Formula & Space group & System & Theory & Result & experimental value \\
\hline
Sc$_3$Zn$_8$Al & R3m & - & r²SCAN & nearest-neighbour Zn–Zn distance 2.55 Å; minimum Zn–Al interatomic distance 2.96 Å; minimum Sc–Zn interatomic distance 2.98 Å & - \\
Li2O & Pnma & - & PBEsol & average volume per atom 7.6 Å^3/atom & Li2O (Fm-3m): volume = 8.23 Å³/atom (diffraction) \\
Na$_2$EuF$_6$ & Amm2 & - & r²SCAN & net magnetization 0.56 Bohr magnetons per atom & - \\
La$_4$NS$_3$ & Cmmm & - & r²SCAN & color coordinate L* 46; a* 42; color parameter b* 2; C* (CIELAB color) 42 & - \\
InAl$_4$Sb$_5$ & I$\bar{4}$ & - & HISS+SOC & average volume per atom 30.0 Å^3/atom & - \\
PdAuTeO$_6$ & C2/c & - & r²SCAN & specific isochoric heat capacity c$_v$ at T = 298 K 0.320 J/g·K & - \\
B4C & Cm & - & r²SCAN & average QTAIM charge of B 0.61 e; average QTAIM charge of C -2.46 e & - \\
IrCo$_5$Ni & Cmmm & +3% biaxial strain in the (100) plane & PBEsol & average volume per atom 11.2 Å^3/atom & - \\
NiCu$_7$ & Fm$\bar{3}$m & - & r²SCAN & TCR at 300 K 0.37 % per K; volume resistivity at 77 K 0.37 μΩ·cm; electrical resistivity ρ at 300 K of a 8 nm wire oriented along the most favourable of the three axes 15 μΩ·cm; current-weighted MFP at 300 K 38 nm; Drude relaxation time at 300 K 45 fs; electronic thermal conductivity from the Wiedemann–Franz law at 300 K 260 W/m-K & - \\
AgCuAl$_2$Se$_4$ & I$\bar{4}$2m & $\mathrm{H_{i}}$, in the growth that favours it most & r2SCAN with HSE06 band edges & formation energy at the VBM for charge state +1 1.04 eV; formation energy at the VBM for charge state -1 2.70 eV & - \\
SrPdCu & Pnma & - & r²SCAN & average volume per atom 21.2 Å^3/atom & - \\
tetragonal CdK$_2$RbBr$_5$ & I4/mcm & - & r2SCAN+rVV10 & energy spacing of the two uppermost valence bands 0.11 eV & - \\
Ba$_2$PuSbO$_6$ & C2/m & - & r2SCAN+U & energy above hull (E$_{hull}$) 0.0 meV/atom; density 7.75 g/cc & - \\
Y$_2$Ti$_2$O$_5$Se$_2$ & I4/mmm & at 600 K & r²SCAN & cubic anharmonicity of the forces at classical thermal amplitudes as a percentage of the harmonic term 23; 100 × τ$_{4ph}$⁻¹/τ$_{total}$⁻¹ for heat-carrying modes 15; coherence contribution to lattice thermal conductivity in percent 20 & - \\
LiIrS2 & P-3m1 & - & r2SCANh & hydrolysis reaction energy ΔE for H$_2$S generation 0.03 eV per H₂O & - \\
Y$_3$Ir$_2$Ga$_2$ & Pbcm & - & r²SCAN & average volume per atom 21.0 Å^3/atom & - \\